DFT results

Q: What does r²SCAN give for tetragonal Hf-Mn-Pt compound Hf₃MnPt₁₂ (P4/mmm)?
A: The calculated bandgap is 0.00 eV.

Q: What does HSE give for Mg2ZnHgSe4 (Cm) (+2% uniaxial strain along [100])?
A: The calculated bandgap is 1.90 eV.

Q: What does PBEsol+DMFT give for cubic Pd-Cu-Ag compound PdCu₄Ag (F4̄3m)?
A: The calculated bandgap is 0.00 eV.

Q: What does HSE give for C16H16F3NO4 (P-1)?
A: The calculated bandgap is 3.60 eV.

Task: estimate the r²SCAN result for tetragonal calcium tellurate (I4₁/a).
Answer: calculated bandgap 2.95 eV

Q: What does HSE give for Tl4SnSe3 (I4/mcm)?
A: The calculated bandgap is 0.00 eV.

Task: estimate the r2SCAN0 result for TlPbBr3 (Pnma).
Answer: calculated bandgap 4.17 eV

Q: What does r²SCAN give for Hf2MoGe2 (P4/mbm)?
A: The calculated bandgap is 0.00 eV.

Task: estimate the revM11 result for rhombohedral AlCdSbSe (R3m).
Answer: calculated bandgap 5.35 eV

Q: What does optB88-vdW give for rhombohedral In₂Sb₂S₃Se₃ (R3m) (-2% biaxial strain parallel to (0001))?
A: The calculated bandgap is 0.82 eV.

Q: What does SOGGA give for orthorhombic Zr-Ag-Al compound Zr₄AgAl₃ (Pmmm)?
A: The calculated bandgap is 0.00 eV.

Q: What does QSGW give for CoCl3 (R-3)?
A: The calculated bandgap is 4.78 eV.

Task: estimate the HSE result for trigonal CdMgSTe (P3m1) (+1% axial strain along [0001] at fixed cross-section).
Answer: calculated bandgap 1.51 eV

Task: estimate the HSE06 with spin-orbit coupling result for monoclinic SrHI₃O₉ (P2₁/c) (single point on the r2SCAN geometry).
Answer: calculated bandgap 4.53 eV

Q: What does HSE give for rhombohedral lithium lead fluoride LiPbF₃ (R3c)?
A: The calculated bandgap is 5.67 eV.

Task: estimate the HSE result for pyrite-type plumbic oxide.
Answer: calculated bandgap 0.00 eV
When PbO2 (β, P42/mnm) is measured, the optical gap is 1.7 eV.

Q: What does GGA-PBEsol give for Ca2GeO4 (Pbam)?
A: The calculated bandgap is 2.83 eV.

Q: What does HSE give for LiY2AgSe4 (P2/m)?
A: The calculated bandgap is 2.35 eV.

Task: estimate the HSE result for monoclinic EuHfAs₂O₈ (C2).
Answer: calculated bandgap 2.14 eV

Task: estimate the HSE result for cubic thorium rhodium arsenide ThRhAs (F4̄3m).
Answer: calculated bandgap 1.24 eV

Q: What does HSE06+D3 give for ZrS3 (P21/m) (-1% uniaxial strain along [100])?
A: The calculated bandgap is 1.97 eV.
Experimentally, unstrained ZrS3 (P21/m) has a band gap of 1.91 eV.

Task: estimate the HSE result for a random solid solution of CaSn₀.₁₂₅V₀.₈₇₅O₃ (Pnma).
Answer: calculated bandgap 1.93 eV

Task: estimate the EV93 result for the (010) surface of In2Al3P3As2 (Imm2) (8.1 Å film).
Answer: calculated bandgap 1.18 eV

Task: estimate the HSE result for Au5SiSb (P4/mmm).
Answer: calculated bandgap 0.00 eV

Task: estimate the r²SCAN result for SrY6HfN8 (Fm-3m).
Answer: calculated bandgap 0.59 eV

Q: What does HSE give for orthorhombic cesium copper hafnium selenide Cs₂Cu₂HfSe₄ (C222)?
A: The calculated bandgap is 2.69 eV.

Task: estimate the HSE result for epsilon-InSe (P-6m2).
Answer: calculated bandgap 1.15 eV
Measurements on it find a band gap of 1.31 eV (4 K, near-band-edge photoluminescence peak).

Q: What does HSE03 give for the (10-10) surface of CaMgAl (P-62m) (6.8 Å film)?
A: The calculated bandgap is 0.00 eV.

Q: What does LDA give for Hf2TiS4Se2 (Cm)?
A: The calculated bandgap is 0.17 eV.

Q: What does r²SCAN give for monoclinic HfNaPO₅ (C2/c)?
A: The calculated bandgap is 5.27 eV.

Q: What does HSE give for monoclinic EuRbAsS₃ (P2₁/c)?
A: The calculated bandgap is 2.06 eV.
In the lab, it shows a band gap of 2.0 eV.

Q: What does HSE give for monoclinic CdSnGeZnSe₄ (Pm)?
A: The calculated bandgap is 1.01 eV.